{"compound": "Ba5TeSe4", "space_group": "Immm, #71", "method": "r2SCAN+rVV10", "constant-volume heat capacity (Cv, 50 K) [J/(mol K)]": 141, "constant-volume heat capacity (Cv, 100 K) [J/(mol K)]": 213, "constant-volume heat capacity (Cv, 200 K) [J/(mol K)]": 239, "constant-volume heat capacity (Cv, 298 K) [J/(mol K)]": 245, "constant-volume heat capacity (Cv, 600 K) [J/(mol K)]": 248, "constant-volume heat capacity (Cv, 1000 K) [J/(mol K)]": 249}
{"compound": "Mg", "space_group": "Im-3m, #229", "method": "r²SCAN", "constant-volume heat capacity (Cv, 50 K) [J/(mol K)]": 6.1, "constant-volume heat capacity (Cv, 100 K) [J/(mol K)]": 15.0, "constant-volume heat capacity (Cv, 200 K) [J/(mol K)]": 21.6, "constant-volume heat capacity (Cv, 298 K) [J/(mol K)]": 23.3, "constant-volume heat capacity (Cv, 600 K) [J/(mol K)]": 24.5, "constant-volume heat capacity (Cv, 1000 K) [J/(mol K)]": 24.8, "measured": "Mg (P63/mmc): heat capacity = 24.9 J/(mol K) (298.15 K, evaluated compilation)"}
{"compound": "FeVF6", "space_group": "R-3", "method": "r2SCAN+U", "constant-volume heat capacity (Cv, 50 K) [J/(mol K)]": 24.8, "constant-volume heat capacity (Cv, 100 K) [J/(mol K)]": 74.4, "constant-volume heat capacity (Cv, 200 K) [J/(mol K)]": 136.8, "constant-volume heat capacity (Cv, 298 K) [J/(mol K)]": 164.8, "constant-volume heat capacity (Cv, 600 K) [J/(mol K)]": 189.6, "constant-volume heat capacity (Cv, 1000 K) [J/(mol K)]": 196.0}
{"compound": "FeAlTiO5", "space_group": "Cmc21", "method": "r2SCAN+U", "constant-volume heat capacity (Cv, 50 K) [J/(mol K)]": 10.4, "constant-volume heat capacity (Cv, 100 K) [J/(mol K)]": 44.8, "constant-volume heat capacity (Cv, 200 K) [J/(mol K)]": 107.2, "constant-volume heat capacity (Cv, 298 K) [J/(mol K)]": 142.4, "constant-volume heat capacity (Cv, 600 K) [J/(mol K)]": 181.6, "constant-volume heat capacity (Cv, 1000 K) [J/(mol K)]": 192.8}
{"compound": "GaGeS", "space_group": "R-3m", "method": "r2SCAN+rVV10", "constant-volume heat capacity (Cv, 50 K) [J/(mol K)]": 18.3, "constant-volume heat capacity (Cv, 100 K) [J/(mol K)]": 39.3, "constant-volume heat capacity (Cv, 200 K) [J/(mol K)]": 61.2, "constant-volume heat capacity (Cv, 298 K) [J/(mol K)]": 68.1, "constant-volume heat capacity (Cv, 600 K) [J/(mol K)]": 72.9, "constant-volume heat capacity (Cv, 1000 K) [J/(mol K)]": 74.1}
{"compound": "MgPtSi (magnesium platinum silicide)", "space_group": "Pnma, #62", "method": "r²SCAN", "constant-volume heat capacity (Cv, 50 K) [J/(mol K)]": 19.5, "constant-volume heat capacity (Cv, 100 K) [J/(mol K)]": 40.5, "constant-volume heat capacity (Cv, 200 K) [J/(mol K)]": 60.9, "constant-volume heat capacity (Cv, 298 K) [J/(mol K)]": 67.8, "constant-volume heat capacity (Cv, 600 K) [J/(mol K)]": 72.9, "constant-volume heat capacity (Cv, 1000 K) [J/(mol K)]": 74.1}
{"compound": "AlCuP2Se6", "space_group": "R3, #146", "method": "r2SCAN+rVV10", "constant-volume heat capacity (Cv, 50 K) [J/(mol K)]": 78, "constant-volume heat capacity (Cv, 100 K) [J/(mol K)]": 146, "constant-volume heat capacity (Cv, 200 K) [J/(mol K)]": 204, "constant-volume heat capacity (Cv, 298 K) [J/(mol K)]": 226, "constant-volume heat capacity (Cv, 600 K) [J/(mol K)]": 243, "constant-volume heat capacity (Cv, 1000 K) [J/(mol K)]": 247}
{"compound": "BeLi2SiTe4", "space_group": "I-4, #82", "method": "r2SCAN+rVV10", "constant-volume heat capacity (Cv, 50 K) [J/(mol K)]": 64.8, "constant-volume heat capacity (Cv, 100 K) [J/(mol K)]": 105.6, "constant-volume heat capacity (Cv, 200 K) [J/(mol K)]": 156.0, "constant-volume heat capacity (Cv, 298 K) [J/(mol K)]": 176.8, "constant-volume heat capacity (Cv, 600 K) [J/(mol K)]": 193.6, "constant-volume heat capacity (Cv, 1000 K) [J/(mol K)]": 197.6}
{"compound": "tetragonal SiS2", "space_group": "I-42d", "method": "r²SCAN", "constant-volume heat capacity (Cv, 50 K) [J/(mol K)]": 12.0, "constant-volume heat capacity (Cv, 100 K) [J/(mol K)]": 28.8, "constant-volume heat capacity (Cv, 200 K) [J/(mol K)]": 50.1, "constant-volume heat capacity (Cv, 298 K) [J/(mol K)]": 60.6, "constant-volume heat capacity (Cv, 600 K) [J/(mol K)]": 70.8, "constant-volume heat capacity (Cv, 1000 K) [J/(mol K)]": 73.2, "measured": "SiS2 (Ibam): heat capacity = 77.5 J/(mol K) (298 K)"}
{"compound": "CdZn7Se8 (cadmium zinc selenide)", "space_group": "F-43m, #216", "method": "r²SCAN", "constant-volume heat capacity (Cv, 50 K) [J/(mol K)]": 138, "constant-volume heat capacity (Cv, 100 K) [J/(mol K)]": 270, "constant-volume heat capacity (Cv, 200 K) [J/(mol K)]": 358, "constant-volume heat capacity (Cv, 298 K) [J/(mol K)]": 379, "constant-volume heat capacity (Cv, 600 K) [J/(mol K)]": 394, "constant-volume heat capacity (Cv, 1000 K) [J/(mol K)]": 397}
{"compound": "intermetallic TbCr4Al8", "space_group": "I4/mmm, #139", "method": "r²SCAN", "constant-volume heat capacity (Cv, 50 K) [J/(mol K)]": 40, "constant-volume heat capacity (Cv, 100 K) [J/(mol K)]": 144, "constant-volume heat capacity (Cv, 200 K) [J/(mol K)]": 254, "constant-volume heat capacity (Cv, 298 K) [J/(mol K)]": 289, "constant-volume heat capacity (Cv, 600 K) [J/(mol K)]": 315, "constant-volume heat capacity (Cv, 1000 K) [J/(mol K)]": 321}
{"compound": "NaBa3TaS6", "space_group": "R-3c", "method": "r2SCAN+rVV10", "constant-volume heat capacity (Cv, 50 K) [J/(mol K)]": 87, "constant-volume heat capacity (Cv, 100 K) [J/(mol K)]": 174, "constant-volume heat capacity (Cv, 200 K) [J/(mol K)]": 239, "constant-volume heat capacity (Cv, 298 K) [J/(mol K)]": 257, "constant-volume heat capacity (Cv, 600 K) [J/(mol K)]": 270, "constant-volume heat capacity (Cv, 1000 K) [J/(mol K)]": 273}